Calculated properties

ordered Sn0.875Ge0.125 in No. 8; r2SCAN; lowest zone-center optical phonon frequency (negative if imaginary) 31.31 1/cm
Pd5AgS in No. 123; r2SCAN; interband ε_2 averaged over 800–2500 nm 42
SrCo2Al9 in No. 191; r2SCAN; 1D u_rms(Sr) at 0 K 0.050 Å; 1D u_rms(Co) at 0 K 0.037 Å; 1D u_rms(Al) at 0 K 0.052 Å
Mn2Ru in No. 227; r2SCAN; PDOS(E_F) of manganese 3d orbitals per eV per atom of Mn 0.84; PDOS(E_F) of ruthenium 4d orbitals per eV per atom of Ru 1.24
C6H6N4 in No. 14; r²SCAN+rVV10; Pugh ratio (K/G) 2.18; compressional wave velocity 4.31 km/s; transverse wave speed c_T 2.30 km/s; average sound velocity 2.57 km/s; Debye temperature θ_D 362 K; minimal lattice thermal conductivity (k_min) 1.1 W/mK
monoclinic HfO2 in P21/c, Ta on Hf's site next to interstitial N; HSE06 (remark: Ta_Hf–N_i can rearrange into a lower defect; another spin is within 0.1 eV); μ_spin(q = -4) 2 Bohr magnetons
C5H6N10O in No. 2; r²SCAN+rVV10; ⟨q_Bader⟩(C) 1.20 e; ⟨q_Bader⟩(H) 0.46 e; ⟨q_Bader⟩(O) -0.34 e; ⟨q_Bader⟩(N) -0.84 e
ordered TiTa1.5Nb1.5 in No. 71; SevenNet-0 (machine-learned potential) (remark: without LO-TO splitting); maximum zone-center phonon frequency (no LO-TO splitting) 172 1/cm
Tb2Mn3Cu9P7 in P-6; r2SCAN; zz component of the Mn electric-field-gradient tensor in its principal axis system -1.09 ×10²¹ V/m²; electric field gradient asymmetry η at the manganese nucleus 0.68; magnitude of the Mn quadrupole coupling constant 8.69 MHz; highest ν_NQR(Mn) 2.42 MHz
Mg2ZnBN3 in No. 139; PBEsol; cell length a 4.340 Å; c-axis lattice parameter 15.53 Å; mass density 3.787 g/cm³; mean NN distance 1.738 Å
Li2TlAsO4 in No. 121; AFQMC; cohesive energy (E_coh) 4.181 eV per atom
MgMnBr6 in No. 162; r²SCAN+U+rVV10; mean Mg Bader volume 5.7 Å3; mean Mn Bader volume 9.7 Å3; mean Br Bader volume 35.5 Å3
CoFeSe2 in No. 115; r²SCAN+rVV10; pressure derivative of the band gap -53.3 meV/GPa; calculated bandgap volume deformation potential α_V 1.40 eV; calculated direct-gap volume deformation potential a_V 1.14 eV; volume scaling exponent of the magnetic moment 0.24; incompressibility K 26.3 GPa
β-LiAsSe2, Li-on-As antisite defect; HSE06 (remark: further charges may be stable); (2+/0) CTL above the VBM 0.41 eV; (2+/0) CTL below the CBM 0.88 eV; (0/2−) CTL above the VBM 1.01 eV; (0/2−) CTL below the CBM 0.28 eV
CaPb2PtO6 in Cmmm; HSE06; calculated band gap in the presence of spin-orbit coupling 0.00 eV
TiSbO4 in P-1; r2SCAN; formation energy per atom -2.35 eV per atom
orthorhombic tridymite (silicon(IV) oxide) in No. 20; PET-OMAD-S+D3(BJ) (machine-learned potential); mean atomic volume 14.4 Å^3/atom; vs observed: volume 15.08 Å³/atom (diffraction)
Mg3S2Se in No. 9; HSE06; S–neighbour distance averaged over the 4 closest atoms 2.459 Å
Ti2CAs in R3m; r2SCAN; As 4p electron count per atom (filled states) 3.7; barycentre of the filled part of the As 4p band referenced to the Fermi energy -3.49 eV
LiSnP in No. 186; r2SCAN; formation energy per atom -0.12 eV per atom
Sc4IrZn in F-43m; r2SCAN; formation energy per atom -0.55 eV per atom
MnZn7 in No. 166; SevenNet-0 (machine-learned potential); Voigt–Reuss–Hill shear modulus 5.86 GPa; modulus of elasticity (Hill average) 17.04 GPa; c11 69.90 GPa; c12 56.93 GPa; c13 59.44 GPa; c33 66.15 GPa
C12H11ClN4O2 in No. 2; r²SCAN+rVV10; mean C Bader volume 9.1 Å3; mean H Bader volume 6.3 Å3; mean O Bader volume 16.9 Å3; mean N Bader volume 12.5 Å3; mean Cl Bader volume 32.3 Å3
Ba3FeUSe6 in No. 167; r²SCAN+rVV10; U 5f-band center vs. VBM (occupied states) -0.66 eV; Se 4p electron count per atom (filled states) 5.0; Se 4p-band center vs. VBM (occupied states) -2.51 eV
AlCrSe3 in No. 36; r²SCAN+rVV10; hull distance 18 meV per atom; cohesive energy (E_coh) 4.04 eV per atom; mass density 4.68 g/cm³
LaRh6Si3Sb in No. 187; r2SCAN; ⟨q_Bader⟩(La) 1.59 e; ⟨q_Bader⟩(Rh) -0.62 e; ⟨q_Bader⟩(Si) 0.50 e; ⟨q_Bader⟩(Sb) 0.66 e
HgN2F2 in No. 12; HSE06; calculated band-gap energy 3.88 eV
VZnAl2 in I4/mmm; r2SCAN; mean atomic volume 14.5 Å^3/atom
ordered Y2Mg0.5Zn0.5Ru in No. 166; r2SCAN; formation energy per atom -0.28 eV per atom
manganese ditelluride in No. 166, -1.6% (0001) biaxial strain; r²SCAN+rVV10; mean atomic volume 26.3 Å^3/atom; vs observed: unstrained MnTe2 (Pa-3): volume 27.89 Å³/atom (diffraction)
Y2NiTiO6 in No. 146; r²SCAN+U; zz component of the Ni electric-field-gradient tensor in its principal axis system 0.021 ×10²¹ V/m²; electric field gradient asymmetry η at the nickel nucleus 0.00; magnitude of the Ni quadrupole coupling constant 0.082 MHz; highest ν_NQR(Ni) 0.041 MHz; zz component of the Ti electric-field-gradient tensor in its principal axis system 1.19 ×10²¹ V/m²; electric field gradient asymmetry η at the titanium nucleus 0.00
Hf2Co2Ga in No. 71; r²SCAN + SOC; net spin magnetization 0.24 T